Calculated properties

r²SCAN gives Na2Ca3Si3O10 (space group C2/c) an energy above the ground-state hull of 0.0 meV atom⁻¹, a cohesive energy of 5.89 eV/atom and a density ρ of 2.89 g/cm3.

r²SCAN predicts that Na3ZnH5 (space group I4/mcm, tetragonal) has an energy above the ground-state hull of 8 meV atom⁻¹, a cohesive energy of 2.06 eV/atom and a density ρ of 2.10 g/cm3.

r²SCAN gives double perovskite La2ZnTiO6 an energy above the ground-state hull of 0.0 meV atom⁻¹, a cohesive energy of 6.38 eV/atom and a density ρ of 6.54 g/cm3.

r²SCAN gives Rb3PaU2O9 (space group P-3m1) an energy above the ground-state hull of 0.0 meV atom⁻¹, a cohesive energy of 6.25 eV/atom, a density ρ of 7.46 g/cm3 and a formation energy E_f calculated with spin–orbit coupling (SOC) of -3.264 eV/atom.

r2SCAN+U gives TlNiCl3 (space group P63/mmc, hexagonal) an energy above the ground-state hull of 0.0 meV atom⁻¹, a density ρ of 5.08 g/cm3 and a formation energy E_f calculated with spin–orbit coupling (SOC) of -1.067 eV/atom.

r²SCAN gives Ca2Mg2As2O (space group I4/mmm, tetragonal) an energy above the ground-state hull of 12 meV atom⁻¹, a cohesive energy of 4.06 eV/atom and a density ρ of 3.69 g/cm3.

r2SCAN+rVV10 gives CuAlAt4 (space group I-4, tetragonal) an energy above the ground-state hull of 0.0 meV atom⁻¹, a density ρ of 6.69 g/cm3 and a formation energy E_f calculated with spin–orbit coupling (SOC) of -0.221 eV/atom.

r²SCAN gives kesterite-type Cu2ZnSnSe4 an energy above the ground-state hull of 6 meV atom⁻¹, a cohesive energy of 3.30 eV/atom, a density ρ of 5.63 g/cm3 and a formation energy E_f calculated with spin–orbit coupling (SOC) of -0.472 eV/atom. Experiment gives it a density of 5.68 g/cm³ (tetragonal) and a formation enthalpy of -392 kJ/mol (calorimetry of direct synthesis from the elements).

r2SCAN+rVV10 gives Cd2As2PI (space group C2/c, monoclinic) an energy above the ground-state hull of 10 meV atom⁻¹, a cohesive energy of 2.59 eV/atom, a density ρ of 5.77 g/cm3 and a formation energy E_f calculated with spin–orbit coupling (SOC) of -0.289 eV/atom.

r2SCAN+rVV10 predicts that Sr2ZnSbAs (space group Cmc21, orthorhombic) has an energy above the ground-state hull of 23 meV atom⁻¹, a cohesive energy of 3.35 eV/atom, a density ρ of 4.97 g/cm3 and a formation energy E_f calculated with spin–orbit coupling (SOC) of -1.065 eV/atom.

r2SCAN+rVV10 gives KTlSe3 (space group Cmc21, orthorhombic) an energy above the ground-state hull of 22 meV atom⁻¹, a cohesive energy of 2.90 eV/atom, a density ρ of 5.48 g/cm3 and a formation energy E_f calculated with spin–orbit coupling (SOC) of -0.597 eV/atom.

r2SCAN+U predicts that CoSn3(PO4)4 (space group Pm, monoclinic) has an energy above the ground-state hull of 108 meV atom⁻¹, a density ρ of 4.31 g/cm3 and a formation energy E_f calculated with spin–orbit coupling (SOC) of -2.107 eV/atom.

r²SCAN predicts that Yb4Ge3O9F6 (space group Cmcm, orthorhombic) has an energy above the ground-state hull of 0.0 meV atom⁻¹, a cohesive energy of 5.39 eV/atom, a density ρ of 7.03 g/cm3 and a formation energy E_f calculated with spin–orbit coupling (SOC) of -3.110 eV/atom.

r2SCAN+U gives MgTi2VO6 (space group R3) an energy above the ground-state hull of 21 meV atom⁻¹ and a density ρ of 4.30 g/cm3.

r²SCAN predicts that HfW2O8 (space group P213) has an energy above the ground-state hull of 40 meV atom⁻¹, a cohesive energy of 6.77 eV/atom, a density ρ of 5.80 g/cm3 and a formation energy E_f calculated with spin–orbit coupling (SOC) of -2.667 eV/atom.

r²SCAN gives Gd2Hf2O7 (space group C2/m, monoclinic) an energy above the ground-state hull of 117 meV atom⁻¹, a cohesive energy of 7.38 eV/atom, a density ρ of 7.12 g/cm3 and a formation energy E_f calculated with spin–orbit coupling (SOC) of -3.681 eV/atom.

r2SCAN+rVV10 gives C8H14Br2N2O2 (space group P21/c, monoclinic) an energy above the ground-state hull of 213 meV atom⁻¹, a cohesive energy of 4.32 eV/atom and a density ρ of 1.99 g/cm3.

r²SCAN gives CdReO4Cl (space group C2/m, monoclinic) an energy above the ground-state hull of 11 meV atom⁻¹, a cohesive energy of 4.67 eV/atom, a density ρ of 4.59 g/cm3 and a formation energy E_f calculated with spin–orbit coupling (SOC) of -1.618 eV/atom.

r2SCAN+rVV10 predicts that Cs2Rb3NpS6 (space group C2/m, monoclinic) has an energy above the ground-state hull of 138 meV atom⁻¹, a cohesive energy of 3.58 eV/atom, a density ρ of 3.92 g/cm3 and a formation energy E_f calculated with spin–orbit coupling (SOC) of -1.321 eV/atom.

r2SCAN+rVV10 predicts that RbTlIn2Br4 (space group P2/m, monoclinic) has an energy above the ground-state hull of 62 meV atom⁻¹, a cohesive energy of 2.85 eV/atom, a density ρ of 4.75 g/cm3 and a formation energy E_f calculated with spin–orbit coupling (SOC) of -1.025 eV/atom.

r²SCAN predicts that Ba2CuWO6 (space group I4/mmm, tetragonal) has an energy above the ground-state hull of 12 meV atom⁻¹, a cohesive energy of 5.80 eV/atom, a density ρ of 7.61 g/cm3 and a formation energy E_f calculated with spin–orbit coupling (SOC) of -2.498 eV/atom.

r2SCAN+U gives Ag2MnF6 (space group P-3, trigonal) an energy above the ground-state hull of 0.0 meV atom⁻¹ and a density ρ of 5.44 g/cm3.

r2SCAN+U gives HoCrTeO6 (space group P-31c, trigonal) (remark: 4f levels left out) an energy above the ground-state hull of 0.0 meV atom⁻¹, a density ρ of 6.69 g/cm3, a net magnetic moment excluding 4f moments of 0.00 μB per formula unit and a formation energy E_f calculated with spin–orbit coupling (SOC) of -2.415 eV/atom.

r²SCAN gives AgZn2F6 (space group C2/m, monoclinic) an energy above the ground-state hull of 44 meV atom⁻¹, a cohesive energy of 3.36 eV/atom and a density ρ of 5.18 g/cm3.

r2SCAN+rVV10 predicts that CsRbSnTeS2 (space group C2/m) has an energy above the ground-state hull of 1 meV atom⁻¹, a cohesive energy of 3.34 eV/atom, a density ρ of 3.95 g/cm3 and a formation energy E_f calculated with spin–orbit coupling (SOC) of -1.047 eV/atom.

r²SCAN predicts that ZnBeS2 (space group P-4m2, tetragonal) has an energy above the ground-state hull of 32 meV atom⁻¹, a cohesive energy of 3.86 eV/atom and a density ρ of 3.40 g/cm3.

r²SCAN predicts that Ra3In2MoO9 (space group P-3m1, trigonal) has an energy above the ground-state hull of 0.0 meV atom⁻¹, a cohesive energy of 5.15 eV/atom, a density ρ of 8.51 g/cm3 and a formation energy E_f calculated with spin–orbit coupling (SOC) of -2.453 eV/atom.

r2SCAN+U predicts that CaCoTeO6 (space group Cc, monoclinic) has an energy above the ground-state hull of 7 meV atom⁻¹, a density ρ of 4.87 g/cm3 and a formation energy E_f calculated with spin–orbit coupling (SOC) of -1.700 eV/atom.

r2SCAN+rVV10 predicts that Na2OsCl6 (space group R-3, rhombohedral) has an energy above the ground-state hull of 18 meV atom⁻¹, a cohesive energy of 3.41 eV/atom, a density ρ of 3.53 g/cm3 and a formation energy E_f calculated with spin–orbit coupling (SOC) of -1.337 eV/atom. Experiment gives Na2OsCl6 (phase not stated) a formation enthalpy of -1237.6 kJ/mol.

r²SCAN gives Ag5BiSe4 (space group Immm, orthorhombic) an energy above the ground-state hull of 65 meV atom⁻¹, a cohesive energy of 2.82 eV/atom, a density ρ of 7.31 g/cm3 and a formation energy E_f calculated with spin–orbit coupling (SOC) of -0.117 eV/atom.

r2SCAN+rVV10 predicts that C9H10HoN3O9 (space group P-1, triclinic) (remark: 4f levels left out) has an energy above the ground-state hull of 152 meV atom⁻¹ and a density ρ of 2.51 g/cm3.

r²SCAN gives MgP2 (space group P43212) an energy above the ground-state hull of 60 meV atom⁻¹, a cohesive energy of 3.31 eV/atom and a density ρ of 2.07 g/cm3.